## AcOF [F-43m]
r2SCAN results
V/N: 18 A^3/atom

## Ba$_{5}$(BO$_{3}$)$_{3}$Br [Pnma, no. 62]
r2SCAN+rVV10 results
V/N: 17 A^3/atom

## GaPSe$_{4}$ [P222, no. 16]
r2SCAN+rVV10 results
V/N: 28 A^3/atom

## Pr2MoB2O9 [P-1]
r2SCAN results
V/N: 13 A^3/atom
experiment: volume 12.74 Å³/atom (291 K, diffraction)

## CdAs$_{2}$ (cadmium diarsenide) [Pna2$_{1}$, no. 33]
LDA results
V/N: 26 A^3/atom

## IrAgCoCu [P3m1]
PBEsol results
V/N: 13 A^3/atom

## FeScGaAlN$_{4}$ [Cm, no. 8]
r2SCAN results
V/N: 11 A^3/atom

## ZrTi$_{2}$N$_{3}$ [Immm, no. 71]
r2SCAN results
V/N: 10 A^3/atom

## C$_{52}$H$_{32}$N$_{6}$ [P$\bar{1}$, no. 2], at 1 GPa
SevenNet-0+D3(BJ) (machine-learned potential) results
V/N: 9 A^3/atom
experiment: C52H32N6 (P-1) at ambient pressure: volume 10.63 Å³/atom (295 K, diffraction)

## NbSb [P2$_{1}$3, no. 198]
optPBE-vdW results
V/N: 21 A^3/atom

## CaLa$_{3}$Cu$_{2}$ [Pmc2$_{1}$, no. 26]
r2SCAN results
V/N: 28 A^3/atom

## NbAs2 [C2/m], +1.5% biaxial strain in the (100) plane
N12 results
V/N: 18 A^3/atom
experiment: unstrained NbAs2 (C2/m): volume 18.01 Å³/atom (295 K, diffraction)

## HgP$_{2}$ [Pna2$_{1}$, no. 33], +1.5% uniaxial strain along [001]
r2SCAN+D4+SOC results
V/N: 23 A^3/atom

## SrSnS$_{3}$ [Pnma, no. 62]
r2SCAN results
V/N: 23 A^3/atom

## Tl2Au4SbBi [Fmmm]
PET-MAD-S 1.6 (machine-learned potential) results
V/N: 25 A^3/atom

## NbCo$_{6}$Al$_{5}$ [Cmmm, no. 65]
SevenNet-l3i5 (machine-learned potential) results
V/N: 12 A^3/atom